| Compound | Space group | Theory | Bulk elastic modulus [GPa] | experimental value |
|---|---|---|---|---|
| Nd3Au3Sb4 | I-43d | r²SCAN+rVV10 | 87 | - |
| Y6RuS4 | Cmcm | DFT (r2SCAN) | 84 | - |
| CaPdPtIn2 | P4/nmm | DFT (r2SCAN) | 87 | - |
| C2H9NO6P2 | P-1 | r²SCAN+rVV10 | 27 | - |
| Na2Pb3Cl8 | C2/m | r²SCAN+rVV10 | 20 | - |
| Fe2Pd3Zn | P4/mmm | SevenNet-l3i5 (machine-learned potential) | 240 | - |
| B1 yttrium monotelluride | - | DFT (PBEsol) | 69 | bulk modulus 67 GPa (powder, high-pressure energy-dispersive XRD) |
| ErAuAl | Pnma | DFT (r2SCAN) | 107 | - |
| AgInSnSe4 | I-4 | r²SCAN+rVV10 | 33 | - |
| Na5Hf2F13 | C2/m | DFT (r2SCAN) | 52 | - |
| VMo5Cr4 | P4/mmm | DFT (r2SCAN) | 234 | - |
| MgGaSn | I4mm | DFT (r2SCAN) | 51 | - |
| cesium hexafluorotitanate (Cs2TiF6) | P-3m1 | DFT (r2SCAN) | 26 | - |
| LiSc4B4O2N | P-3m1 | DFT (PBEsol) | 159 | - |
| K3Au3Bi2 | R-3m | r²SCAN+rVV10 | 24 | - |
| Rb2K12Se7 | P-6 | DFT (r2SCAN) | 17 | - |